Simulation summary

We ran HSE06 on RbAgZnS2 (C2/c) (on the lattice of RbNaZnS2) and found that its calculated E$_{g}$^dir is 2.064 eV. As measured, unstrained RbAgZnS2 (alloy, I4/mmm) has a band gap of 2.05 eV (UV-vis diffuse reflectance).
When PtTiSSe$_{3}$ (P3m1, #156) is calculated with MS1 (remark: doubtful: the gap is so narrow that the bands may be crossed or inverted), the calculated E$_{g}$^dir is 0.219 eV.
We ran HSE06 on the (110) surface of MgSrBaAs$_{2}$ (Cmc2$_{1}$, #36) (13.1-Å-thick slab) and found that its calculated E$_{g}$^dir is 1.355 eV.
We ran GW (G₀W₀@r2SCAN) on C$_{6}$H$_{3}$Cl$_{3}$ (C2/c, #15) (-2.4% biaxial strain parallel to (001), zero out-of-plane strain) and found that its calculated E$_{g}$^dir is 6.246 eV.
When monoclinic MgGaScSe2Te2 (C2, monoclinic) (with the lattice vectors of MgGaAlSe2Te2) is calculated with vdW-DF, the calculated E$_{g}$^dir is 1.391 eV.
When Mo$_{2}$WSe$_{2}$Te$_{4}$ (P3m1, #156) (+2% biaxial strain parallel to (0001), zero out-of-plane strain) is calculated with r2SCAN+rVV10+SOC, the calculated E$_{g}$^dir is 0.319 eV.
When Mg$_{5}$Se$_{2}$Te$_{3}$ (I$\bar{4}$m2, #119) (uniaxial [001] strain of -1.6%) is calculated with LDA, the calculated E$_{g}$^dir is 2.018 eV.
When 2H β-GaSe (uniaxial [0001] strain of -0.5%) is calculated with TASK, the calculated E$_{g}$^dir is 2.288 eV. Experimentally, unstrained GaSe (P63/mmc) has a smallest direct gap of 1.97 eV (powder, diffuse reflectance).
We ran PBEsol on Bi$_{2}$O$_{2}$Se (I4/mmm, #139) (at p = 2.5 GPa) and found that its calculated E$_{g}$^dir is 1.558 eV.
We ran TASK on BiSrO$_{3}$ (R$\bar{3}$, #148) and found that its calculated E$_{g}$^dir is 1.923 eV.
We ran HSE06 on GaLaSe$_{2}$ (P2$_{1}$, #4) and found that its calculated E$_{g}$^dir is 1.262 eV.
We ran optB88-vdW on Mo$_{3}$WSe$_{4}$Te$_{4}$ (P3m1, #156) (remark: doubtful: the gap is so narrow that the bands may be crossed or inverted) and found that its calculated E$_{g}$^dir is 0.142 eV.
We ran HSE06 on Li10SiP2S12 (P42mc) and found that its calculated E$_{g}$^dir is 3.629 eV and its harmonic average of the effective mass of holes over crystal directions is 2.572 m₀.
We ran HSE06+D3 on C$_{4}$H$_{5}$F$_{3}$O$_{3}$ (P$\bar{1}$, #2) (at p = 4.5 GPa) and found that its calculated E$_{g}$^dir is 6.804 eV.
When rhombohedral CsLaIn2I6 (#146) ((0001)-plane biaxial strain: +0.8%) is calculated with HSE06, the calculated E$_{g}$^dir is 3.176 eV.
We ran SOGGA11-X on cubic perovskite TiSrO$_{3}$ (applied [001]–[110] shear of +4.5%) and found that its calculated E$_{g}$^dir is 5.638 eV and its optical transition energy (median) is 10.71 eV. Experiment gives unstrained TiSrO3 (cubic perovskite, Pm-3m) a smallest direct gap of 3.75 eV (Γ-Γ).
When AlGa$_{2}$InSb$_{4}$ (R3m, #160) is calculated with HSE06, the calculated E$_{g}$^dir is 0.611 eV.
When ScBaLiAs$_{2}$ (I$\bar{4}$m2, #119) (constrained to the LiBaScP$_{2}$ lattice) is calculated with r2SCAN0, the calculated E$_{g}$^dir is 2.308 eV.
When Hg$_{3}$Zn$_{3}$Se$_{2}$S$_{4}$ (Cm, #8) is calculated with HISS, the calculated E$_{g}$^dir is 1.808 eV, the harmonic average of the effective mass of holes over crystal directions is 0.351 m₀, the polycrystalline shear modulus in the Voigt-Reuss-Hill approximation is 25.49 GPa, the E$_{VRH}$ is 68.00 GPa, the polycrystalline Poisson's ratio ν (Hill average) is 0.334 and the polycrystalline P-wave velocity is 3.995 km s⁻¹.
When a sheet of SnGeSe$_{2}$ (P2$_{1}$/c, #14) (2-layer stack) is calculated with r2SCAN+rVV10, the calculated E$_{g}$^dir is 1.544 eV.
We ran HISS+SOC on the (001) surface of VSr$_{2}$N$_{3}$ (C2/c, #15) (12.2-Å-thick slab) and found that its calculated E$_{g}$^dir is 3.309 eV.
We ran r2SCAN on Ca$_{2}$PF (Pmmn, #59) (under biaxial strain of +1% in the (001) plane) and found that its calculated E$_{g}$^dir is 1.527 eV.
When CeH2P2O6 (P-3m1) is calculated with r2SCAN+D4, the calculated E$_{g}$^dir is 1.691 eV.
We ran HSEsol on the (010) surface of Hg3SSe2 (Cc) (12.8 Å film) and found that its calculated E$_{g}$^dir is 0.927 eV.